First-principles data

DFT-r2SCAN gives Ag2ZrIn [P4mm] an E_f of -0.12 eV/atom.
DFT-r2SCAN gives rhombohedral Sc₂Au₄ZnAl [R-3m, no. 166] an EFG asymmetry (Al) of 0.00, a magnitude of e²qQ/h at the Al site of 0.675 MHz and a maximum aluminum nuclear quadrupole resonance (NQR) frequency of 0.202 MHz.
r2SCAN+rVV10 gives monoclinic CH₆N₈O₅ [P2₁/m, no. 11] a volume of 9.5 Å³ per atom. Measurements on it find a volume of 9.95 Å³/atom (100 K, diffraction).
DFT-r2SCAN predicts that orthorhombic Mg₃CdO₄ [Cmmm, no. 65] (at 600 K) has an a-axis phonon thermal conductivity κ_ph of 4.2 W/m·K, a κ_lat (b axis) of 3.7 W/m·K and a c-axis lattice thermal conductivity of 5.2 W/m·K.